DFT results

We ran r²SCAN on Al$_{3}$PAsSb [C222] (-2% uniaxial strain along [010]) and found that its volume is 23.9 Å³ per atom.
Experimentally, In2CaP2 (P63/mmc) has a volume of 24.39 Å³/atom (90 K, diffraction). We ran r²SCAN+rVV10 on In$_{2}$CaP$_{2}$ [P6$_{3}$/mmc] and found that its volume is 24.5 Å³ per atom.
We ran r²SCAN on NiPd5 [P4/mmm] and found that its volume is 14.3 Å³ per atom.
We ran r²SCAN+rVV10 on CoBrF [Pmn21] and found that its volume is 19.1 Å³ per atom.
When SnAl$_{8}$ [I4/mmm] is calculated with LDA, the volume is 16.9 Å³ per atom.
We ran r²SCAN on phosphoryl nitride (PON) [I2$_{1}$2$_{1}$2$_{1}$] and found that its volume is 12.4 Å³ per atom.
In the lab, unstrained SnO2 (P42/mnm) shows a volume of 11.92 Å³/atom (diffraction). We ran r²SCAN on rutile SnO2 [P42/mnm] (+2% biaxial strain in the (100) plane) and found that its volume is 12.3 Å³ per atom.
When Fe$_{6}$MnSi [Cmmm] is calculated with r²SCAN, the volume is 11.6 Å³ per atom.
We ran r²SCAN on C14 Os$_{2}$Y [P6$_{3}$/mmc] and found that its volume is 17.9 Å³ per atom.
We ran r²SCAN+U on TiNb2O5 [P-1] and found that its volume is 11.8 Å³ per atom.
We ran r²SCAN+rVV10 on Lu$_{4}$SiS$_{3}$ [I4/mmm] and found that its volume is 20.1 Å³ per atom.
When Al$_{2}$SrTeO$_{6}$ [C2/c] is calculated with r²SCAN, the volume is 13.9 Å³ per atom.
When InRh2Si [P4/mmm] is calculated with GGA-PBEsol, the volume is 14.5 Å³ per atom.
When CsOsF6 [R-3] is calculated with PET-OMat-S (machine-learned potential), the volume is 19.5 Å³ per atom.
When Ir2MoO7 [P-1] is calculated with r²SCAN+rVV10, the volume is 10.8 Å³ per atom.
When Hf$_{4}$C$_{2}$BiAs [P-6m2] is calculated with r²SCAN, the volume is 17.0 Å³ per atom.
We ran r²SCAN on Zn$_{15}$Co$_{2}$Y$_{2}$ [R-3m] and found that its volume is 15.1 Å³ per atom.
Experimentally, unstrained PdLi (Pm-3m) has a volume of 13.19 Å³/atom (diffraction). We ran MS-B86bl on B2 PdLi (+2% biaxial strain in the (111) plane) and found that its volume is 13.5 Å³ per atom.
We ran r²SCAN on Ir$_{2}$Ba$_{3}$O$_{7}$ [I4/mmm] and found that its volume is 14.4 Å³ per atom.
When Zn$_{3}$Cd$_{2}$MgTe$_{6}$ [Cm] is calculated with GGA-PBEsol, the volume is 30.9 Å³ per atom.
We ran r²SCAN on SnIn$_{4}$C$_{2}$Te [P-6m2] and found that its volume is 20.2 Å³ per atom.
We ran r²SCAN on WSrN$_{3}$ [P1] and found that its volume is 14.4 Å³ per atom.
When Sc2AlN3 [C2/m] is calculated with GGA-PBEsol, the volume is 10.3 Å³ per atom.
We ran HSE on Ga$_{2}$PdRh$_{3}$ [P2/m] and found that its volume is 13.8 Å³ per atom.
We ran Stillinger-Weber (force field) on Hg2ZnCdS4 [Cm] (1 + 1 superlattice) and found that its volume is 23.6 Å³ per atom.
When ordered Mg$_{0.5}$Cd$_{0.5}$Te [P3m1] is calculated with r²SCAN+rVV10, the volume is 34.0 Å³ per atom.
When NdOF (R-3m) is measured, the volume is 14.74 Å³/atom (diffraction). When rhombohedral neodymium oxide fluoride is calculated with r²SCAN, the volume is 14.9 Å³ per atom.
As measured, CoSi2 (Fm-3m) has a volume of 12.87 Å³/atom (diffraction). When fluorite-type cobalt disilicide is calculated with MACE-MPA-0 (machine-learned potential), the volume is 13.0 Å³ per atom.
When C14H12Ag2F6N4O4 (P-1) is measured, the volume is 10.90 Å³/atom (293 K, diffraction). When C$_{14}$H$_{12}$Ag$_{2}$F$_{6}$N$_{4}$O$_{4}$ [P-1] is calculated with r²SCAN+D3(BJ), the volume is 10.3 Å³ per atom.
When C$_{20}$H$_{24}$Br$_{2}$N$_{8}$O$_{6}$S$_{2}$ [P-1] is calculated with r²SCAN+rVV10, the volume is 10.4 Å³ per atom.
In experiments on NbO2 (I41/a), the volume is 11.69 Å³/atom (diffraction). When niobium(IV) oxide (NbO$_{2}$) [I4$_{1}$/amd] is calculated with GGA-PBEsol, the volume is 11.6 Å³ per atom.
We ran r²SCAN on Mg$_{31}$CuO$_{32}$ [Pm-3m] and found that its volume is 9.3 Å³ per atom.